{"compound": "TiP-type ZrAs", "space_group": "P63/mmc", "system": "+1.2% biaxial strain in the (0001) plane", "lab value": "unstrained ZrAs (P63/mmc): volume 20.16 Å³/atom (diffraction)", "method": "r²SCAN", "mean atomic volume [Å³/atom]": 20.8}
{"compound": "WBe₂", "space_group": "Fd3̄m", "method": "PBE", "mean atomic volume [Å³/atom]": 10.5}
{"compound": "zinc-blende scandium mononitride", "space_group": "F4̄3m", "lab value": "ScN (Fm-3m): band gap 0.9 eV", "method": "GW (G0W0 from PBEsol)", "computed band gap [eV]": 3.44}
{"compound": "NbIr", "space_group": "P4/mmm", "method": "LAK", "E_form [eV atom⁻¹]": -0.60}